Simulation summary

crystal	space group	observed	functional	result
GePTe	Pnna	-	hybrid DFT (HSE06)	calculated direct gap E_g^dir 1.68 eV; calculated band gap in the presence of spin-orbit coupling 1.58 eV; calculated E_g^dir (with SOC) 1.68 eV
FeNbO4	Pna21	FeNbO4 (alloy, Pbcn): band gap = 2.08 eV (photoelectrochemical spectral response)	hybrid DFT (HSE06)	calculated direct gap E_g^dir 3.74 eV